Calculated properties

| compound | symmetry | system | functional | remark | formation energy from the elements [eV atom⁻¹] | experimental value |
|---|---|---|---|---|---|---|
| barium aluminum oxide (BaAl2O4) | P21, No. 4 | NM calculation | r2SCAN | - | -3.33 | BaAl2O4 (P63): formation enthalpy = -557.88 kcal/mol (298 K) |
| Mg7CdO8 | R-3m | - | MACE-MPA-0 (machine-learned potential) | - | -2.60 | - |
| Ba8SrMg4H (barium strontium magnesium hydride) | I4/m, No. 87 | - | r2SCAN | - | -0.07 | - |
| Pt3Au intermetallic | R-3m, No. 166 | - | r2SCAN | - | 0.03 | - |
| PbCd4Te2Se3 | Cm | - | mBEEF | - | -0.56 | - |
| LiBO2 | P21/c | - | MACE-MPA-0 (a learned potential that was trained on PBE), at its own relaxed structure and not DFT's | - | -2.35 | formation enthalpy = -1032.2 kJ/mol, or -2.6745 eV/atom (298.15 K) |
| bismuth metaphosphate (BiP3O9) | C2221, No. 20 | - | r2SCAN | - | -2.16 | - |
| Ta5V2 | R-3m | - | PET-OMat-S (machine-learned potential) | - | 0.04 | - |
| Ba3Zn2In3 | Cmcm | - | r2SCAN | - | -0.44 | - |
| MgPd3Sn intermetallic | C2/c, No. 15 | - | r2SCAN | - | -0.61 | - |
| Fe2Ni5Pd5 intermetallic | C2/m, No. 12 | - | r2SCAN | - | -0.07 | - |
| Ca3MnSc3Se8 (calcium manganese scandium selenide) | R-3m, No. 166 | - | r2SCAN | - | -1.92 | - |
| Mg2AgIn2 intermetallic | Amm2, No. 38 | - | r2SCAN | - | -0.10 | - |
| MoPt9Zn2 | P4/mmm | - | r2SCAN | - | -0.37 | - |
| CaGe2AsP | P2/m, No. 10 | - | LDA | - | -0.47 | - |
| LiNO3 | R-3c | - | r2SCAN0 | - | -0.99 | formation enthalpy = -482.9 kJ/mol, or -1.001 eV/atom (298.15 K, National Bureau of Standards evaluation of thermochemical measurements) |
| Gd0.5Ca0.5TiO3 | Pnma, No. 62 | random alloy | r2SCAN+U | - | -3.50 | - |
| Ca4ScS5 (calcium scandium sulfide) | I4/mmm, No. 139 | - | r2SCAN | - | -2.34 | - |
| Rh3Zn2Ge (rhodium zinc germanide) | Cmmm, No. 65 | - | r2SCAN | - | -0.56 | - |
| La2PtAu | Amm2 | - | r2SCAN | - | -1.08 | - |
| Mg4VO5 (magnesium vanadium oxide) | P-3m1, No. 164 | - | r2SCAN+U | - | -2.81 | - |
| ordered Zn0.5Cd0.5N6 | P1, No. 1 | - | r2SCAN | doubtful | 0.44 | - |
| perovskite lanthanum tungsten nitride | - | - | r2SCAN | - | -1.22 | - |
| Pt3AgCu2Al2 intermetallic | Pmmm, No. 47 | - | MACE-MPA-0 (machine-learned potential) | - | -0.55 | - |